| Element | First ionization energy (kJ/mol) |
|---|---|
| Cf | 606 |
| Es | 614 |
| No | 639 |
| Lr | 479 |